## Ti2Al5 (space group C2/m)
PBEsol+DMFT results
electronic specific heat coefficient Cel/T: 13.286 mJ/(mol K²)

## BaLaTi2O6 (space group P4/mmm), at 20 GPa
PBEsol+DMFT results
electronic specific heat coefficient Cel/T: 9.45 mJ/(mol K²)

## Pt₂MoW (space group Pmm2)
PBEsol+DMFT results
electronic specific heat coefficient Cel/T: 7.600 mJ/(mol K²)

## YCuO3 (space group Pm-3m)
PBEsol+DMFT results
electronic specific heat coefficient Cel/T: 3.175 mJ/(mol K²)

## SnVTa₂Se₈ (space group P3m1), ε_[112̄0] = -1%, uniaxial
PBEsol+DMFT results
electronic specific heat coefficient Cel/T: 25.07 mJ/(mol K²)

## BiNiV (space group P6₃/mmc)
PBEsol+DMFT results
remark: not the ground state
electronic specific heat coefficient Cel/T: 28.719 mJ/(mol K²)

## Ti6CoS2 (space group P-62m), +5.4% shear strain between [0001] and [1-100]
PBEsol+DMFT results
electronic specific heat coefficient Cel/T: 17.532 mJ/(mol K²)

## delafossite CoPdO₂, ε_[0001] = +1.5%, uniaxial
PBEsol+DMFT results
electronic specific heat coefficient Cel/T: 1.524 mJ/(mol K²)
expt.: unstrained CoPdO2 (R-3m): Sommerfeld coefficient = 1.28 mJ/(mol K²)